r2SCAN+rVV10 run on C6H6Br2 (P3221) finished: volume per atom = 12.7 Å3/atom
r2SCAN shifted to the HSE06 gap run on CaSn2F11 (Ibam) finished: photon energy at which the direct absorption coefficient reaches 1 μm⁻¹ = 4.95 eV, calculated absorption onset relative to the band gap = 0.47 eV, photon energy at which the direct absorption coefficient reaches 10 μm⁻¹ = 6.77 eV, linear absorption coefficient (direct transitions, 589 nm) = 0.00 per μm, ideal solar cell efficiency for a 0.5 μm thick absorber with direct absorption only = 0.0 %
r2SCAN with HSE06 band edges run on pyrochlore yttrium pyrogermanate (Fd-3m), substitutional Mg impurity at the Y site (MgY) (remark: further charges may be stable) finished: zero-phonon line for electron capture in charge state 0 = 4.00 eV, lattice relaxation energy for electron capture by the 0 charge state = 1.16 eV, mean phonon energy ħω for electron capture at q = 0 = 59 meV, S (Huang–Rhys, lower bound) for e⁻ capture at q = 0 = 19.8, classical energy barrier to non-radiative electron capture by the defect in charge state 0 = 1.74 eV, peak photon energy emitted if electron capture by the 0 charge state is radiative = 2.84 eV
HSEsol run on Mg8Mo16O55Te (P1) finished: formation energy = -2.13 eV/atom
r2SCAN+rVV10 run on BaSrCa2Se4 (P2/m), at 300 K finished: median free path ℓ of the phonons that carry heat = 35 nm, median v_g of heat-carrying phonons = 2.1 km s⁻¹, κ-weighted median phonon relaxation time = 15 ps
r²SCAN run on ZnO (zinc oxide) (R3m) finished: E_hull = 0.0 meV per atom, cohesion energy = 3.79 eV/atom, theoretical density = 5.72 g/cm³ [expt.: ZnO (P63mc): cohesive energy 3.78 eV per atom (heats of formation); ZnO (zincite, P63mc): density 5.68 g/cm³ (from specific gravity)]
r2SCAN shifted to the HSE06 gap run on K2ZnNp3O12 (C2/m) finished: refractive index in the long-wavelength limit = 1.99, optical dielectric constant = 3.94, refractive index at 589 nm = 2.06, long-wavelength birefringence = 0.046, optical anisotropy Δn (589 nm) = 0.084, Abbe value = 17
r²SCAN run on La8Zn2In (C2/m) finished: DOS at E_F = 1.01 per eV per atom
r²SCAN run on ZnAl10O16 (R3m) finished: optical dielectric constant = 3.04, ε_ion = 5.42, index of refraction (n) = 1.74, n_max − n_min = 0.015, sub-bandgap reflectance = 0.073, optical polarizability = 24.2 Å³ per formula unit
BEEF-vdW run on SrPd4O8 (R-3m), +1.5% biaxial strain in the (0001) plane finished: volume per atom = 15.9 Å3/atom
r2SCAN+U run on Sr2BiFeO6 (P21/c), at T = 300 K finished: median free path ℓ of the phonons that carry heat = 27 nm, median v_g of heat-carrying phonons = 2.9 km s⁻¹, κ-weighted median phonon relaxation time = 8.9 ps
r²SCAN run on Ag2HgGeO4 (Fmm2) finished: theoretical density = 7.55 g/cm³
r²SCAN run on ScZrFeNi (P4mm) finished: per-atom electron population of the occupied Sc(3d) states = 1.9, centroid of the occupied Sc 3d PDOS (E_F = 0) = -1.86 eV, per-atom electron population of the occupied Zr(4d) states = 3.2, centroid of the occupied Zr 4d PDOS (E_F = 0) = -2.36 eV, per-atom electron population of the occupied Fe(3d) states = 6.9, centroid of the occupied Fe 3d PDOS (E_F = 0) = -1.51 eV
HSE run on C10H12BrNO2 (P21) finished: calculated direct band gap = 4.68 eV, calculated E_g (with SOC) = 4.68 eV
r2SCAN+rVV10 run on PrPd2In (Fm-3m) finished: median-to-maximum ratio of the plasma frequencies along the three principal axes = 1, solar absorptivity of a planar surface = 35 %, plasmonic quality factor −ε_1/ε_2 at 800 nm = 2.60, optical reflectivity at a wavelength of 800 nm = 83 %, polarised reflectance contrast ΔR at 800 nm = 0 points
r²SCAN run on Y4AsSe3 (Cmmm) finished: CIELAB lightness L* = 51, a* coordinate in CIELAB color space = 43, b* value = 11, CIELAB chroma = 45
r²SCAN run on Ca7Sb3O2 (I4/mmm) finished: interband ε_2 at 3 eV = 8.0, interband ε_2 at 5 eV = 9.2
r2SCAN+rVV10 run on C10H11NO3S (P-1) finished: unsigned quadrupole coupling constant (QCC) of S = 7.84 MHz, frequency of the uppermost S NQR line = 4.00 MHz
r2SCAN+D3(BJ)-ATM run on VOF2 (Pnn2), S substituting for O, 1 in 8 finished: M_tot per cell = 8 Bohr magnetons, maximum spin magnetic moment on a single atom = 1.157 Bohr magnetons
GGA-PBEsol run on YAl2CNO (R-3m) (remark: doubtful) finished: static dielectric constant κ = 22.1
r²SCAN run on Na3AuS2 (R32) finished: volume per atom = 29.5 Å3/atom [expt.: Na3AuS2 (R-3c): volume 23.31 Å³/atom (diffraction)]
r2SCAN+rVV10 run on MnGaCr2Te6 (R3) finished: unsigned quadrupole coupling constant (QCC) of Ga = 7.53 MHz, frequency of the uppermost Ga NQR line = 3.76 MHz
GGA-PBEsol run on NbCoAl (Cmcm) finished: magnetic moment per atom = 0.00 μB per atom
r²SCAN run on TiFe5 (331) (F-43m) finished: surface energy γ = 2.60 J/m²
r²SCAN run on HfTi2C3 (P-3m1) finished: interband ε_2 at 0.5 eV = 30, interband ε_2 at 0.75 eV = 32, interband ε_2 at 1 eV = 26, interband ε_2 at 1.25 eV = 21, interband ε_2 at 1.5 eV = 18, interband ε_2 at 2 eV = 15
r²SCAN run on rock-salt manganese selenide (remark: without LO-TO splitting) finished: ω_max(Γ) = 151 1/cm
r2SCAN with HSE06 band edges run on Mo3Si/Si(110) Schottky contact, with interfacial Li (remark: this method failed its lab check) finished: Schottky barrier height for electrons = 0.38 eV, Schottky barrier height for holes = 0.73 eV
r²SCAN run on La2MgNi2Al3 (Cm) finished: EFG V_zz (Mg) = 1.25 ×10²¹ V/m², quadrupole asymmetry parameter for magnesium = 0.32, unsigned quadrupole coupling constant (QCC) of Mg = 6.00 MHz, frequency of the uppermost Mg NQR line = 1.77 MHz
r2SCAN+rVV10 run on Na2HgSnTe4 (C2) finished: EFG V_zz (Sn) = 4.35 ×10²¹ V/m², quadrupole asymmetry parameter for tin = 0.05
HSE run on MgAlCrS4 (Imma) finished: max. atomic moment = 2.85 Bohr magnetons, magnetization = 0.00 T, energy gain of the FM state over the most stable alternative spin configuration = -6 meV per magnetic atom
Boltzmann equation in r2SCAN+U run on Fe2B2O5 (iron pyroborate) (P-1) finished: relative contribution of phonon coherences to the lattice thermal conductivity at room temperature (BTE, r2SCAN+U) = 13.11 %, mean relative phonon linewidth at room temperature (BTE, r2SCAN+U) = 3.34 %
HSE06+BSE run on SrCO3 (strontium carbonate) (R3m) finished: binding energy of the first direct exciton = 2.168 eV, n_BSE(589 nm) = 1.761 [expt.: SrCO3 (aragonite type, Pnma): refractive index 1.62 (average over the principal directions)]